First-principles data

| Compound | Symmetry | Case | Method | Remark | Highest-frequency Γ mode without LO–TO splitting [1/cm] | measured |
|---|---|---|---|---|---|---|
| ZnMg4Se5 | I-4m2, No. 119 | - | PET-OMat-S (machine-learned potential) | without LO-TO splitting | 329 | - |
| thiourea (CH4N2S) | Pnma | at 4.5 GPa | DFT (LDA) | without LO-TO splitting | 3290 | CH4N2S (Pnma) at ambient pressure: highest zone-centre phonon = 3377 cm⁻¹ (powder, FTIR transmission) |
| AuYBaTe2Se | Cmcm, No. 63 | - | r²SCAN+rVV10 | has imaginary modes; without LO-TO splitting | 172 | - |
| CrSrF6 | Fm-3m, No. 225 | - | PET-OMat-S (machine-learned potential) | without LO-TO splitting | 631 | - |
| Cd4Hg2S3Se3 | P3m1, No. 156 | - | SevenNet-0 (machine-learned potential) | without LO-TO splitting | 261 | - |
| As2SSe2 | R-3m, No. 166 | - | DFT (LDA) | without LO-TO splitting | 264 | - |
| PtO2 | P-3m1, No. 164 | keeping the NiO2 lattice | rVV10 | doubtful: it relaxed to a cell whose proportions differ from the given one's by over 8%; without LO-TO splitting | 585 | unstrained PtO2 (α, P-3m1): highest zone-centre phonon = 560 cm⁻¹ (Eg, highest of Raman-active modes only, Raman scattering) |
| AlGaInSb3 | Cm, No. 8 | ε_[001] = +3%, uniaxial | DFT-r2SCAN | without LO-TO splitting | 307 | - |
| ZnHgSSe | R3m, No. 160 | - | DFT-PBEsol | without LO-TO splitting | 294 | - |
| Sc3MgO | Cmcm, No. 63 | - | SevenNet-0 (machine-learned potential) | doubtful: it relaxed to a cell whose proportions differ from the given one's by over 8%; without LO-TO splitting | 356 | - |
| Cr3Ge | Pm-3n | -4.5% biaxial strain in the (111) plane | CHGNet 0.3.0 (machine-learned potential) | without LO-TO splitting | 244 | - |
| AlGa2In3N6 | P3m1, No. 156 | - | PET-MAD-S 1.6 (machine-learned potential) | without LO-TO splitting | 781 | - |
| TaFeO4 | I4_1md, No. 109 | - | r²SCAN+U | without LO-TO splitting | 852 | - |
| ZnZr6P2 | P-62m, No. 189 | - | PET-OMat-S (machine-learned potential) | without LO-TO splitting | 286 | - |
| Se2S | C2, No. 5 | - | r²SCAN+rVV10 | without LO-TO splitting | 331 | - |
| RhMoW6 | Cmmm, No. 65 | - | DFT-PBEsol | without LO-TO splitting | 242 | - |
| tetragonal HfO2 | - | -2.4% (001) biaxial strain | DFT-PBEsol | without LO-TO splitting | 725 | unstrained HfO2 (P21/c): highest zone-centre phonon = 773 cm⁻¹ (Raman scattering) |
| SnZnCo2 | Fm-3m, No. 225 | +2.4% (110) biaxial strain | PET-OMat-S (machine-learned potential) | without LO-TO splitting | 220 | - |
| ReLa3O8 | Cmcm, No. 63 | - | DFT-r2SCAN | has imaginary modes; without LO-TO splitting | 841 | - |
| Ga4LaCa | F-43m, No. 216 | - | DFT-PBEsol | without LO-TO splitting | 217 | - |
| TiSeTe | P6_3mc, No. 186 | keeping the ZrSeTe lattice | r²SCAN+D3(BJ) | without LO-TO splitting | 261 | - |
| Au2Lu | I4/mmm, No. 139 | - | DFT-r2SCAN | without LO-TO splitting | 130 | - |
| hexagonal WC | P-6m2 | - | DFT-r2SCAN | without LO-TO splitting | 620 | - |
| MnNaP | P4/nmm, No. 129 | - | DFT-r2SCAN | without LO-TO splitting | 317 | - |
| Cd4SSe3 | Pm | -0.8% biaxial strain in the (001) plane | DFT-HSE06 | without LO-TO splitting | 263 | - |
| Pd4LaCa3 | P4/mmm, No. 123 | - | DFT-PBEsol | without LO-TO splitting | 242 | - |
| Sn4SSeTe2 | R3m, No. 160 | ε_biax = +3.6% in the (11-20) plane, all other strains zero | DFT-PBEsol | doubtful: the cells may differ in a second way, such as a distortion that only some of them made, so their differences needn't come from the stated change; without LO-TO splitting | 188 | - |
| RhMn2S6 | C2/m, No. 12 | - | r²SCAN+rVV10 | has imaginary modes; without LO-TO splitting | 361 | - |
| Lu2SiSe | P4/mmm, No. 123 | - | PET-OMat-S (machine-learned potential) | without LO-TO splitting | 269 | - |
| Rb2P3 | Fmmm, No. 69 | - | r²SCAN+rVV10 | without LO-TO splitting | 521 | - |
| Al4Ga3InLa2 | Amm2, No. 38 | uniaxial ε_[001] = +1.6%, ε⊥ = 0 | DFT-PBEsol | without LO-TO splitting | 285 | - |
| ZnBeSe2 | Pna2_1, No. 33 | - | DFT-PBEsol | without LO-TO splitting | 518 | - |